DFT results

r²SCAN predicts that MnNi15Al4 [P4/mmm] has an incompressibility of 198 GPa.
GGA-PBEsol predicts that YCoP2 [I-4m2] has an incompressibility of 140 GPa.
GGA-PBEsol predicts that Sc4TiN5 [Immm] has an incompressibility of 230 GPa.
r²SCAN gives Nb3C2 [R-3m] an incompressibility of 250 GPa.
r²SCAN predicts that Y2Zn3In3 [No. 47] has an incompressibility of 68 GPa.
r²SCAN predicts that CaLaPt [No. 123] has an incompressibility of 51 GPa.
PET-OMAD-S (machine-learned potential) predicts that InAl4N5 [Imm2] has an incompressibility of 180 GPa.
r²SCAN gives Sr3Hf2Ta2N8 [C2/m] an incompressibility of 166 GPa.
r²SCAN predicts that Bi3Mg2Sb3O14 [No. 166] has an incompressibility of 165 GPa.
r²SCAN predicts that CaGeSe2 [P4/mmm] has an incompressibility of 57 GPa.
r²SCAN gives Ca2Pd3PtSi4 [P-4m2] an incompressibility of 117 GPa.
r²SCAN gives Sr3IrGa3 [No. 12] an incompressibility of 39 GPa.
r²SCAN gives HfCr6P4 [No. 187] an incompressibility of 135 GPa.
PBE+D3 predicts that Bi2Ge3O9 [No. 176] has an incompressibility of 48 GPa.
r²SCAN gives Ni4InSb [No. 63] an incompressibility of 154 GPa.
r²SCAN predicts that ZrPdGa [No. 194] has an incompressibility of 139 GPa.
r²SCAN gives La3PdSb2 [No. 62] an incompressibility of 63 GPa.
MACE-MPA-0 (machine-learned potential) predicts that InBY4Sb6 [No. 8] has an incompressibility of 42 GPa.
r²SCAN gives YMgPt2Al2 [P-3m1] an incompressibility of 110 GPa.
r2SCAN+rVV10 predicts that InSiS3 [No. 87] has an incompressibility of 19 GPa.
r²SCAN gives ZrCuSn [Pnma] an incompressibility of 122 GPa.
PBEsol+D3 gives Li2S [No. 194] an incompressibility of 41 GPa. When Li2S (Fm-3m) is measured, the bulk modulus is 41 GPa.
r²SCAN predicts that IrSbSe [No. 29] has an incompressibility of 142 GPa.
r²SCAN gives Tc3Co [No. 194] an incompressibility of 296 GPa.